Simulation summary

FeOCl (P3̄m1, no. 164); r2SCAN+rVV10; largest atomic moment 3.63 μB; magnetisation 0.00 T; lead of parallel spins over the best other order -198.8 meV per magnetic atom
PdCuBa₂O₄ (P1̄, no. 2); r2SCAN; largest atomic moment 0.48 μB; magnetisation 0.00 T; lead of parallel spins over the best other order -78 meV per magnetic atom
MnCoLi₂O₄ (P2/c, no. 13); r2SCAN+U; largest atomic moment 2.65 μB; magnetisation 0.00 T; lead of parallel spins over the best other order -10 meV per magnetic atom
Chevrel phase Mo₆LiSe₈; r2SCAN (remark: the magnetic order is undecided); largest atomic moment 0.05 μB; magnetisation 0.02 T; size of the spin polarisation at Fermi level 10 %; lead of parallel spins over the best other order 0.0 meV per magnetic atom
RbVF3 (Pm-3m); r2SCAN+rVV10; largest atomic moment 2.25 μB; magnetisation 0.00 T; lead of parallel spins over the best other order -46 meV per magnetic atom
U₂O₃Cl₄ (C2/m, no. 12); r2SCAN+rVV10; largest atomic moment 0.91 μB; magnetisation 0.00 T; lead of parallel spins over the best other order -10 meV per magnetic atom
NiZnLa₃SrO₈ (Cm, no. 8); r2SCAN+U (remark: the magnetic order is undecided); largest atomic moment 0.97 μB; magnetisation 0.00 T; lead of parallel spins over the best other order -0.4 meV per magnetic atom
Mn5O8 (R-3m); PBE+U; largest atomic moment 4.14 μB; magnetisation 1.52 T; lead of parallel spins over the best other order 6 meV per magnetic atom [measured: Mn5O8 (C2/m): ordered moment = 2.4 μB (for Mn, 9 K, neutron powder diffraction)]
MnSbO₄ (I4₁md, no. 109); r2SCAN; largest atomic moment 3.42 μB; lead of parallel spins over the best other order 55.8 meV per magnetic atom
K2MgNiF6 (P4/mmm); r2SCAN+U; largest atomic moment 1.74 μB; magnetisation 0.00 T; lead of parallel spins over the best other order -50 meV per magnetic atom
Cr₂LiTe₄ (Fd3̄m, no. 227); PBE; largest atomic moment 2.91 μB; magnetisation 0.33 T; size of the spin polarisation at Fermi level 46 %; lead of parallel spins over the best other order 43 meV per magnetic atom
OsRbO₃ (Pn3̄, no. 201); r2SCAN; largest atomic moment 0.60 μB; magnetisation 0.00 T; lead of parallel spins over the best other order -53 meV per magnetic atom
CuSe₂O₅ (C2/c, no. 15); PBE; largest atomic moment 0.52 μB; magnetisation 0.00 T; lead of parallel spins over the best other order -57 meV per magnetic atom [measured: ordered moment = 0.52 μB (monoclinic, single crystal, for Cu, 6 K, single-crystal neutron diffraction)]
VMnCuO₅ (C2/c, no. 15); r2SCAN+U; largest atomic moment 3.31 μB; magnetisation 0.00 T
GdO(OH) (Pmn21); r2SCAN+rVV10; largest atomic moment 6.84 μB; magnetisation 0.00 T; lead of parallel spins over the best other order -2 meV per magnetic atom
MnF₄ (Pmmn, no. 59); r2SCAN+U; largest atomic moment 2.38 μB; magnetisation 0.00 T; lead of parallel spins over the best other order -1 meV per magnetic atom
MnBO₃ (C2/c, no. 15); PBE+U; largest atomic moment 3.48 μB; magnetisation 0.98 T; lead of parallel spins over the best other order 17 meV per magnetic atom
RhGdC₆ (P6̄2m, no. 189); r2SCAN (remark: the magnetic order is undecided); largest atomic moment 6.98 μB; magnetisation 0.00 T; size of the spin polarisation at Fermi level 0.0 %; lead of parallel spins over the best other order -3 meV per magnetic atom
CuAl2-type Fe₂B; PBE; largest atomic moment 1.87 μB; magnetisation 1.58 T; size of the spin polarisation at Fermi level 22 %; lead of parallel spins over the best other order 101 meV per magnetic atom [measured: ordered moment = 1.9 μB (tetragonal CuAl2-type, for Fe), saturation magnetisation = 1.596 T (tetragonal, 293 K)]
FeMnYSrO₆ (Pc, no. 7); r2SCAN+U; largest atomic moment 3.91 μB; magnetisation 0.00 T; lead of parallel spins over the best other order -5 meV per magnetic atom
In₅CoCe (P4/mmm, no. 123); PBE; largest atomic moment 0.74 μB; magnetisation 0.06 T; size of the spin polarisation at Fermi level 47 %; lead of parallel spins over the best other order 8 meV per magnetic atom
Ca3FeRhO6 (R-3c); r2SCAN; largest atomic moment 3.84 μB; magnetisation 0.00 T; lead of parallel spins over the best other order -2 meV per magnetic atom
MnH₃P₂O₈ (P1̄, no. 2); r2SCAN+U+rVV10 (remark: the magnetic order is undecided); largest atomic moment 3.30 μB; magnetisation 0.30 T; lead of parallel spins over the best other order 0.0 meV per magnetic atom
CrBaKF₆ (P3m1, no. 156); r2SCAN+U (remark: the magnetic order is undecided); largest atomic moment 2.40 μB; magnetisation 0.28 T; lead of parallel spins over the best other order 0.0 meV per magnetic atom
LaCa₂Ge₂Si₂ (P4̄m2, no. 115); r2SCAN; largest atomic moment 0.03 μB; magnetisation 0.02 T; size of the spin polarisation at Fermi level 11 %
Cr₂RbF₇ (P4/mmm, no. 123); r2SCAN+U; largest atomic moment 2.36 μB; magnetisation 0.00 T; lead of parallel spins over the best other order -45 meV per magnetic atom
CsCrSnS4 (Pm); r2SCAN+rVV10; largest atomic moment 2.77 μB; magnetisation 0.00 T; lead of parallel spins over the best other order -22 meV per magnetic atom
PdAs2O6 (P-31m); r2SCAN; largest atomic moment 1.36 μB; magnetisation 0.00 T; lead of parallel spins over the best other order -49 meV per magnetic atom [measured: ordered moment = 1.92 μB (for Pd, 5 K, neutron powder diffraction)]
AlMn₂NaO₆ (R3, no. 146); r2SCAN; largest atomic moment 2.44 μB; magnetisation 0.00 T; lead of parallel spins over the best other order -11 meV per magnetic atom
Pd₃Ni (I4/mmm, no. 139); PBE; largest atomic moment 0.96 μB; magnetisation 0.37 T; size of the spin polarisation at Fermi level 77 %; lead of parallel spins over the best other order 65 meV per magnetic atom
NiCo₃ (P6₃/mmc, no. 194); PBE; largest atomic moment 1.73 μB; magnetisation 1.50 T; size of the spin polarisation at Fermi level 53 %; lead of parallel spins over the best other order 97 meV per magnetic atom
V₄S₉I₄ (P4/nmm, no. 129); r2SCAN+rVV10; largest atomic moment 1.26 μB; magnetisation 0.00 T; lead of parallel spins over the best other order -37 meV per magnetic atom